crystal; space group; system; theory; result; observed
orthorhombic CsHgNpS3; Cmcm, #63; -; r2SCAN+rVV10; "density of states effective mass for electrons 0.30 m_0; 300 K effective density of conduction-band states N_C 4.1e+18 per cm³; energy of the next same-spin conduction band above the lowest conduction band 0.72 eV; spin splitting between the conduction band edges 0.02 eV; hole effective mass 1.2 m_0; m*_DOS,h 2.6 m_0"; -
Hf3SnO7; Pca21; -; r2SCAN meta-GGA; "mass density 9.39 g/cm³; energy relative to the most stable decomposition products 36 meV per atom; cohesive energy (E_coh) 7.17 eV/atom"; -
monoclinic Ba2In3Pt2Sn; Cm, #8; -; r2SCAN meta-GGA; DOS at E_F with SOC 0.51 per eV per atom; -
tetragonal Br8CrLi6; I4/mmm, #139; -; r2SCAN+U; volume 22.1 Å3/atom; -
NaCo3O6; C2; -; r2SCAN+U; "maximum atomic magnetic moment μ_max 1.04 μB; net magnetization 0.00 T"; -
monoclinic Gd2GeO5; C2/c, #15; -; r2SCAN meta-GGA; "one-dimensional rms displacement of Gd atoms at 298 K 0.075 Å; one-dimensional rms displacement of Ge atoms at 298 K 0.070 Å; one-dimensional rms displacement of O atoms at 298 K 0.098 Å"; -
tetragonal O4PdS; P4_2/m, #84; -; r2SCAN meta-GGA; bulk modulus K 34 GPa; -
MnPS3; P-31m; at 300 K; r2SCAN+rVV10; "median velocity of phonons carrying heat along the worst-conducting direction 2.0 km/s; median phonon scattering time for heat-carrying modes in the direction of poorest heat conduction 32 ps"; -
Al2CrO5; C2/c; -; r2SCAN+U; "one-dimensional rms displacement of Al atoms at 298 K 0.057 Å; one-dimensional rms displacement of Cr atoms at 298 K 0.052 Å; one-dimensional rms displacement of O atoms at 298 K 0.062 Å"; -
rhombohedral F12RbTl2V3; R-3m, #166; -; r2SCAN+U shifted to the HSE06 gap; "long-wavelength index of refraction 1.60; high-frequency dielectric constant 2.56; n(589 nm) 1.62; long-wavelength refractive-index anisotropy 0.054; optical anisotropy Δn (589 nm) 0.054; Abbe coefficient 41"; -
hexagonal Ge2Rh3Y; P6/mmm, #191; -; r2SCAN meta-GGA; "unscreened plasma energy of the conduction electrons 5.14 eV; smallest principal Drude plasma energy ħω_p 2.69 eV; lowest volume plasmon energy E_p 18.25 eV; Q_LSP (−ε′/ε″) at 633 nm 0.27; solar absorptance at zero transmittance 39 %; luminous transmittance of a 10 nm thick film 33 %"; -
ThCr2Si2-type Ir2Si2Y; -; -; r2SCAN meta-GGA; ρλ product along the least favorable axis 20.9 ×10⁻¹⁶ Ω m²; -
Ni5Ag; P4/mmm; -; DFT (PBEsol); "average DOS within approximately ±0.2 eV of the Fermi level 1.505 states/eV per atom; near-E_F spin polarization -76.03 %; Hill shear modulus 80.88 GPa; Young's modulus (Voigt–Reuss–Hill average) 213.7 GPa; C11 332.4 GPa; C12 107.3 GPa"; -
Rb3KAu2Sb2; Pm; -; r2SCAN+rVV10; "electron m* (∥ b) 0.23 m_0; electron mass 14° off the [10−1] direction 0.61 m_0; electron mass 10° off the [101] direction 0.74 m_0"; -
HP2-SiS2; P21/c; -; PET-OMat-S (machine-learned potential); volume 24.1 Å3/atom; SiS2 (I-42d): volume 21.34 Å³/atom (diffraction)
orthorhombic BaPdSi2(001) surface; Pmmn, #59; top layer Ba, then 2 Si; r2SCAN meta-GGA; surface energy σ 0.58 J m⁻²; -